Compound & Space group & System & Functional & Remark & Result & experiment \\
\hline
Bi1 Cd1 Ga1 Se1 & P6$_{3}$mc, no. 186 & - & r2SCAN+D4 & - & shear modulus 20 GPa; Young's modulus 53 GPa & - \\
Br1 Cl1 Cr2 Te2 & Pmm2, no. 25 & 600 K & r2SCAN+rVV10 & metallic, and in good metals electrons carry most of the heat; the lattice part leaves out scattering by electrons, so may be too high & lattice thermal conductivity 3.2 W/(m K); isotopically pure lattice thermal conductivity 3.2 W/(m K); lattice thermal conductivity in 100 nm grains 2.4 W/(m K); lattice thermal diffusivity 2.0 mm²/s; isochoric heat capacity 1.61 MJ/(m³ K); heat capacity weighted anharmonic linewidth percent of frequency 3.1 & - \\
Nb1 V8 Zr3 & R3m, no. 160 & - & r2SCAN & - & field gradient Vzz (Nb) -0.10 ×10²¹ V/m²; field gradient's asymmetry (Nb) 0.00; quadrupole coupling size (Nb) 0.738 MHz; highest NQR line (Nb) 0.123 MHz & - \\
Co1 Ir1 Mn1 W1 & Pmmm, no. 47 & - & r2SCAN & - & resistivity times mean free path along worst axis 13.0 ×10⁻¹⁶ Ω m²; spin polarisation of current -10 % & - \\
Co1 Fe1 Ga1 V1 & P4/nmm, no. 129 & - & MACE-MPA-0 (machine-learned potential) & - & volume 11.8 Å³/atom & - \\
Ba2 Ge1 Se2 Te2 & P2$_{1}$/m, no. 11 & nitrogen replacing selenium, in the growth limit that most favours this defect & r2SCAN+rVV10 with HSE06 band edges & further charges may be stable & formation energy with Fermi level at valence band top (charge 0) 3.27 eV; formation energy with Fermi level at valence band top (charge -1) 3.69 eV & - \\
ZrS & P4/nmm & - & r2SCAN & - & volume 18.0 Å³/atom & volume = 19.88 Å³/atom (diffraction) \\
Al1 As6 In6 Sb1 & R3m, no. 160 & at a pressure of 1 GPa & r2SCAN & - & lowest optical phonon at the zone centre (negative if imaginary) 24.35 cm⁻¹ & - \\
TlMn2SnO6 & P1 & - & r2SCAN+U & - & hole mass (at 13° from [111]) 4.5 m_e; hole mass (at 19° from the normal to the ac plane) 5.5 m_e; hole mass (at 10° from [10−1]) 12 m_e & - \\
NiCuZn4 & C2/m & - & r2SCAN & - & shear modulus 40.2 GPa; Young's modulus 109 GPa; Poisson ratio 0.36; density 8.42 g/cm³; hydrostatic bulk modulus 128 GPa; universal anisotropy index 12 & - \\
Ni1 P1 Rb1 S4 & I4/mcm, no. 140 & - & r2SCAN+rVV10 & - & distance to the next valence band 0.11 eV & - \\
Cl4 Li1 Na2 Tl1 & Cmcm, no. 63 & - & r2SCAN+rVV10 & - & hole mass (along a) 2.9 m_e; hole mass (along c) 4.6 m_e; hole mass (along b) 4.7 m_e & - \\
SnVO(PO4) & P-1 & - & r2SCAN+U & - & volume 12.7 Å³/atom & - \\
Na(100) deposited on Co$_{2}$MnGa(110), lattice match 3 & - & - & r2SCAN+rVV10 & - & work of separation 1.25 J/m²; shortest distance across 2.84 Å; contact potential -2.13 eV & - \\
La1 Rh2 Ti2 & Fmmm, no. 69 & - & PET-MAD-S 1.6 (machine-learned potential) & - & volume 20.0 Å³/atom & - \\
B2 Ru2 Y1 & Fddd, no. 70 & - & derived from VASP (r2SCAN) and from the RPA on formation and cohesion (on r2SCAN's orbitals) & - & disagreement between the RPA's formation energy and the functional's 0.09 eV per atom & - \\
Cu1 Fe1 O8 P2 Rb1 & P2$_{1}$/c, no. 14 & - & HSE06 & - & calculated band gap 3.84 eV & - \\
SiS2 & P6322 & - & BLYP & - & mean electron mass 0.36 m_e & - \\
tetragonal scheelite BiVO4 & I41/a & (001) surface, ending in 2 O over BiV, from the bulk band edges & r2SCAN & - & surface electron affinity 4.98 eV & - \\
Bi2 Ca1 O6 Sn1 & R3, no. 146 & - & HSE06 & - & electronic permittivity 4.77; refractive index 2.18; birefringence 0.051; reflectance below the gap 0.138; electronic polarisability 19.7 Å³ per formula unit & - \\
V4ZnGeC2 & P-6m2 & - & r2SCAN & - & bulk modulus 181 GPa & - \\
Sn2GeTeSe3 & Cm & - & HSE06 & - & volume 27.2 Å³/atom & - \\
Nb3 Ni4 Ru5 & Pmmm, no. 47 & - & MACE-MPA-0 (machine-learned potential) & - & energy of formation -0.20 eV/atom & - \\
N4 Sr1 Ta2 & Cmcm, no. 63 & conduction electrons & HSE06 + spin-orbit coupling & - & Seebeck coefficient at 900 K (doping 1e+18 per cm³) -541 μV/K; Seebeck coefficient at 900 K (doping 1e+19 per cm³) -351 μV/K; Seebeck coefficient at 900 K (doping 1e+20 per cm³) -168 μV/K & - \\